Compound; Space group; Case; experiment; Method; Remark; Result
Zr5Pb3S; P6_3/mcm; isolated Cu impurity; -; r²SCAN; "it replaces S; with a chemical potential of -3.92 eV for the replaced atom"; heat of solution from its element -0.92 eV
ZrNbNi12Sb2; I4/mmm; -; -; GGA-PBEsol; -; volume 12.4 Å³ per atom
SnIrO4; Cmmm; -; -; r²SCAN; -; "colour CIELAB (L*) 49; colour CIELAB (a*) -5; colour CIELAB (b*) -8; colour CIELAB (C*) 9"
(0001) ordered NbSe0.25S1.75 surface; P-3m1; -; -; r2SCAN+rVV10; -; surface energy 0.19 J/m²
GaCl4; C2/m; -; -; r2SCAN+rVV10; -; "electron density of states mass 11 m_e; effective density of conduction states at 300 K 9.4e+20 per cm³; distance to the next conduction band 0.49 eV; hole mass 3.9 m_e; hole density of states mass 4.3 m_e; effective density of valence states at 300 K 2.2e+20 per cm³"
a-Ge–Si–Te (8 at.% Ge, 20 at.% Si and 72 at.% Te); -; -; -; r2SCAN+D3; a learned potential made the glass; formation energy 0.040 eV/atom
K2CdGeSe4; -; thin (100)-oriented layer, ~8 Å thick, indexed on the ordered crystal's axes, outermost Se replaced by S; -; HSE; -; electron affinity 3.53 eV
NH4Be2(BO3)F2; R3; -; NH4Be2(BO3)F2 (R32): optical gap 8.12 eV (UV absorption edge); r2SCAN + spin-orbit coupling; -; r2SCAN gap with the coupling 6.77 eV
Hf2NbSn; P4/mmm; -; -; r²SCAN; -; "electrons per atom (filled shells, Hf 5d) 3.0; band centre from the Fermi level (filled shells, Hf 5d) -1.75 eV; electrons per atom (filled shells, Nb 4d) 4.5; band centre from the Fermi level (filled shells, Nb 4d) -1.28 eV; electrons per atom (filled shells, Sn 5s) 1.2; band centre from the Fermi level (filled shells, Sn 5s) -8.33 eV"
Tl2Ga2S3Te; P3m1; pressure: 0.5 GPa; -; evGW0@r2SCAN; -; theoretical band gap 0.68 eV
Zr2Ru3PtSi2Ge; Amm2; -; -; GGA-PBEsol; -; volume 15.2 Å³ per atom
SrMg2Cd9; I4_1/amd; -; -; r²SCAN; -; energy of the cheapest swap of two unlike atoms -0.08 eV
CsGdTe2; R-3m; -; -; r2SCAN+rVV10; -; energy of formation -1.65 eV per atom
HfB2O5; P2_1/c; -; -; r²SCAN; -; "elastic constant (C11) 420 GPa; elastic constant (C12) 146 GPa; elastic constant (C13) 110 GPa; elastic constant (C22) 470 GPa; elastic constant (C23) 159 GPa; elastic constant (C33) 462 GPa"
Co4Nb2O9; P-3c1; T = 300 K; -; r2SCAN+U; -; "frequency below which heat is carried in 100 nm grains (50%) 72 cm-1; frequency below which heat is carried in 100 nm grains (90%) 194 cm-1"
(321) TiW7 surface; Im-3m; -; -; r²SCAN; -; surface energy 3.71 J/m²
CoPt3CuNi3; C2; -; -; r²SCAN; -; "mean distance from Ni to its 12 nearest neighbours 2.619 Å; mean distance from Cu to its 12 nearest neighbours 2.622 Å"
ZrCl; R-3m; -; -; r2SCAN + spin-orbit coupling; The undoped crystal's own electrons and holes change the coefficient by 10 μV/K or more up to 10²⁰ per cm³ at 300 K, up to 10²⁰ at 600 K and up to 10²¹ at 900 K, and the second set's often at heavier doping and lower temperature too. Those values, of which some even have their sign reversed, hang on the overlap, and on giving electrons and holes the same relaxation time. r2SCAN can close a real gap. HSE06 gives these bands no gap; "undoped Seebeck coefficient (300 K) -38 μV/K; undoped Seebeck coefficient (600 K) -44 μV/K; undoped Seebeck coefficient (900 K) -47 μV/K"
NaCl-type YbAs; -; -; C11 250.5 GPa (NaCl structure, single crystal, Brillouin scattering), C12 147.8 GPa (NaCl structure, single crystal, Brillouin scattering); rev-vdW-DF2; -; "isotropic shear modulus 32.1 GPa; isotropic Young's modulus 82.3 GPa; isotropic Poisson's ratio 0.280; elastic constant C11 157 GPa; elastic constant C12 14.9 GPa; elastic constant C13 14.9 GPa"
(110) MgSb2 surface; I4_122; -; -; r²SCAN; may be polar; surface energy 0.55 J/m²
Ca4InBi; P4/mmm; -; -; r²SCAN; -; "interband ε2 (3 eV) 9.9; interband ε2 (5 eV) 4.6"
Cs3La3HfS8; R-3m; -; -; r2SCAN+rVV10; -; "mean Bader charge (Cs) 0.81 e; mean Bader charge (La) 1.92 e; mean Bader charge (Hf) 2.28 e; mean Bader charge (S) -1.31 e"
CuIn3Se5; P1; -; -; GW (G0W0 from r2SCAN); -; "quasiparticle weight at valence top 0.69; quasiparticle weight at conduction bottom 0.77"
CaGa2; Imma; -; -; r²SCAN; -; resistivity times mean free path along worst axis 38.9 ×10⁻¹⁶ Ω m²